With PET-OMat-S (machine-learned potential), we obtain for monoclinic Pd2Cu2Sn (space group C2/m, No. 12) a bulk modulus of 135 GPa.
Calculations on monoclinic ScBiS3 (space group P21/m, No. 11) with HSE yield a computed band gap of 1.91 eV.
Calculations on n-type conduction in tetragonal LiGe (space group I41/a, No. 88) with r2SCAN + spin-orbit coupling (remark: The undoped crystal's own electrons and holes change the coefficient by 10 μV/K or more up to 10²⁰ per cm³ at 300 K, up to 10²¹ at 600 K and up to 10²¹ at 900 K, and the second set's often at heavier doping and lower temperature too. Those values, of which some even have their sign reversed, hang on the overlap, and on giving electrons and holes the same relaxation time. r2SCAN can close a real gap. HSE06 gives these bands no gap) yield a Seebeck coefficient at 300 K (doping 1e+18 per cm³) of -3 μV/K, a Seebeck coefficient at 300 K (doping 1e+19 per cm³) of -4 μV/K, a Seebeck coefficient at 300 K (doping 1e+20 per cm³) of -12 μV/K and a Seebeck coefficient at 300 K (doping 1e+21 per cm³) of -44 μV/K.
With r²SCAN, we obtain for hexagonal Y4SnN3 (space group P63/mmc, No. 194) a plasma frequency of 3.32 eV, a rms Fermi velocity of 6.90 ×10⁵ m/s, a resistivity times mean free path of 31.4 ×10⁻¹⁶ Ω m², a lowest plasma frequency of 1.48 eV, a highest plasma frequency of 3.93 eV and a resistivity times mean free path along best axis of 22.8 ×10⁻¹⁶ Ω m².
Calculations on trigonal discandium carbide (space group P-3m1, No. 164) (-0.75% biaxial strain in the (0001) plane) with r²SCAN yield a volume of 17.8 Å³ per atom.
Calculations on monoclinic Ti4Zn2ON (space group C2/m, No. 12) (2 + 2 superlattice) with r²SCAN yield a density of states within about 0.4 eV of the Fermi level of 0.580 states/eV per atom.
Calculations on RuGa2 (space group Fddd) with GGA-PBEsol yield an energy of formation of -0.44 eV per atom. Experiment gives it a formation enthalpy of -123 kJ/mol (powder, high-temperature direct synthesis calorimetry).
With LDA, we obtain for tetragonal Cu2CdPbS4 (space group I-42m, No. 121) a volume of 20.9 Å³ per atom.
Calculations on AgZnCr4S8 (space group F-43m) with r²SCAN yield a log moment slope with log volume of 0.54 and a hydrostatic bulk modulus of 91.1 GPa.
Calculations on LiAcPt2In (space group I-4m2) with r²SCAN yield a volume of 21.7 Å³ per atom.
With r2SCAN+rVV10, we obtain for trigonal LaNb7O19 (space group P321, No. 150) a net moment of 0.00 μB per atom.
Calculations on triclinic CrV3S6 (space group P-1, No. 2) with r²SCAN yield a field gradient Vzz (Cr) of 1.65 ×10²¹ V/m², a field gradient's asymmetry (Cr) of 0.99, a quadrupole coupling size (Cr) of 5.97 MHz and a highest NQR line (Cr) of 3.43 MHz.
With r2SCAN+U+rVV10, we obtain for rhombohedral Na2SrMnI6 (space group R3, No. 146) a largest spin moment within a sphere of 4.65 μB.
Calculations on orthorhombic Ba3InSb3 (space group Cmce, No. 64) with r2SCAN+rVV10 yield a density of 5.26 g/cm³, an energy above competing phases of -2 meV/atom and a cohesive energy of 3.63 eV/atom.
With r2SCAN with HSE06 band edges, we obtain for the Cu_i defect in orthorhombic calcium fluoride (space group Pnma, No. 62) (remark: further charges may be stable) an emission width at 300 K (electron capture at charge +2) of 0.88 eV.
Calculations on NaPb2IO6 (space group Fm-3m) with r²SCAN yield a highest NQR line (O) of 2.19 MHz.
With r2SCAN + spin-orbit coupling, we obtain for n-type conduction in tetragonal Cu2InAlS4 (space group I-42m, No. 121) (remark: The undoped crystal's own electrons and holes change the coefficient by 10 μV/K or more up to 10¹⁸ per cm³ at 900 K, and the second set's often at heavier doping and lower temperature too. Those values hang on the gap, and on giving electrons and holes the same relaxation time. r2SCAN usually makes a gap too narrow. HSE06 gives these bands a gap of 1.75 eV) a highest power factor over relaxation time (with a coefficient of at least 100 microvolt per K, 600 K) of 4.9 ×10¹⁰ W/(m K² s) and a highest power factor over relaxation time (with a coefficient of at least 100 microvolt per K, 900 K) of 10 ×10¹⁰ W/(m K² s).
Calculations on tetragonal Cu2MnInS4 (space group I-42m, No. 121) with r2SCAN + spin-orbit coupling yield an orbital moments (spins along c, Cu) of 0.023 μB, an orbital moments (spins along c, S) of -0.002 μB, an orbital moments (spins along a, Cu) of 0.026 μB and an orbital moments (spins along a, S) of -0.002 μB.
With r²SCAN, we obtain for the hexagonal YAgSn(10-10) surface (space group P63mc, No. 186) (12.1 Å film) a density of states within about 0.2 eV of the Fermi level of 0.416 states/eV per atom.
Calculations on orthorhombic Y2IrPdAl4 (space group Amm2, No. 38) with r²SCAN yield a reflectance (450 nm) of 46 %, a reflectance (550 nm) of 53 %, a reflectance (633 nm) of 57 % and a reflectance (650 nm) of 58 %.
Calculations on ZnSnP2 (space group P-4m2) with r2SCAN + spin-orbit coupling yield a r2SCAN gap with the coupling of 0.84 eV. In the lab, ZnSnP2 (chalcopyrite, I-42d) shows a band gap of 1.45 eV.
With r²SCAN, we obtain for monoclinic Cm2O2(SO4) (space group C2/c, No. 15) a computed band gap of 4.00 eV.
Calculations on the L10 iron platinum(100) surface (outermost layer a half-occupied layer of Fe, subsurface Pt) with r²SCAN yield a surface energy of 2.26 J/m².
With HSE, we obtain for the N_O defect in tetragonal tungsten oxytetrabromide (space group I4, No. 79) (remark: further charges may be stable) a transition level above valence band (0/-1) of 0.71 eV and a transition level below conduction band (0/-1) of 1.09 eV.
Calculations on rhombohedral Ti2Te2P (space group R-3m, No. 166) with rev-vdW-DF2 yield a density of states within about 0.2 eV of the Fermi level of 0.463 states/eV per atom.
With r2SCAN+rVV10 shifted to the HSE06 gap, we obtain for rhombohedral Pb3MgBr8 (space group R-3m, No. 166) an onset of direct absorption at 1 per μm of 3.89 eV, a computed onset above band gap of 0.22 eV, an onset of direct absorption at 10 per μm of 4.51 eV, a direct absorption at 589 nm of 0.00 per μm and an efficiency of an ideal solar cell 0.5 μm thick by direct absorption of 0.3 %.
Calculations on tetragonal La2Ni4Sb3P (space group P-4m2, No. 115) with r²SCAN yield a wavelength (dip in reflectance) of 390 nm and a reflectance (dip in reflectance) of 38 %.
Calculations on PbW/a-Al2O3 with r2SCAN with HSE06 band edges (remark: a learned potential made the glass; doubtful) yield a hole barrier of 4.22 eV.
With r²SCAN, we obtain for cubic YSc6S8 (space group Fm-3m, No. 225) a superconducting gap of 0.10 meV, a London penetration depth of 53 nm, a coherence length of 870 nm, a Sommerfeld coefficient with phonon enhancement of 19 mJ/(K² mol of formula units), a states of both spins at Fermi level of 0.37 per eV per atom and a plasma energy of 4.4 eV.
Calculations on CaLaCu10 (space group Pmmm) with r²SCAN yield a states at the Fermi level per eV per atom of its element (Ca 3d) of 0.42, a states at the Fermi level per eV per atom of its element (La 5d) of 1.16, a states at the Fermi level per eV per atom of its element (La 4f) of 0.081 and a states at the Fermi level per eV per atom of its element (Cu 3d) of 0.12.
With mBJ, we obtain for TaIrGe (space group F-43m) (on the lattice of TaIrSi) a computed band gap of 1.08 eV. When unstrained TaIrGe (cubic half-Heusler (LiAlSi-type), F-43m) is measured, the band gap is 1.64 eV (ceramic, 300 K, UV-vis diffuse reflectance).
Calculations on monoclinic WSiO5 (space group C2/c, No. 15) with r²SCAN yield an elastic constant (C11) of 315 GPa, an elastic constant (C12) of 72.1 GPa, an elastic constant (C13) of 125 GPa, an elastic constant (C22) of 61.0 GPa, an elastic constant (C23) of 14.9 GPa and an elastic constant (C33) of 285 GPa.